Crystal, Symmetry, Theory, Remark, Result, experiment
BaPd3Te2, P321, rev-vdW-DF2, -, density 7.30 g/cm³; energy above competing phases 243 meV/atom; states at Fermi level 0.96 per eV per atom, -
CuAuI4, C2/c, DFT-HSE06, -, calculated band gap 0.77 eV, -
zinc-blende InP, -, DFT-PBEsol, -, volume 25.3 Å³ per atom, volume 25.27 Å³/atom (diffraction)
BS₂, P2₁/c, "r2SCAN with independent particles and HSE06's gap, where absorption reaches 1 per μm", "by direct transitions alone, 0.10 eV above the indirect gap", photon energy at which absorption reaches 1 per μm 3.51 eV, -
zinc-blende BeS, F-43m, DFT-PBE, -, calculated band gap 3.15 eV, band gap 5.5 eV
TlY2F7, C2/m, DFT-PBE, -, density 5.75 g/cm³; energy above competing phases 85 meV/atom; cohesive energy 5.43 eV/atom, -
Ba₂MnSe₆, R3̄, "a learned potential, which relaxed it where DFT didn't", -, "volume, as a learned potential alone relaxes it 26.85 Å³ per atom; formation energy, as a learned potential alone relaxes it -1.187 eV per atom; energy above rivals, as a learned potential alone relaxes it 145 meV per atom", -
CoSCl, Pmmn, r2SCAN+rVV10, -, "hole mass in the heaviest direction 17.59 mₑ; holes' distance to the next band at their edge 0.31 eV; electrons' least distance to the next band, among the states near their edge 0.05 eV; holes' least distance to the next band, among the states near their edge 0.17 eV; electron mass in the lightest direction within the layers 0.20 mₑ; ratio of the heaviest to the lightest electron mass within the layers 19.9", -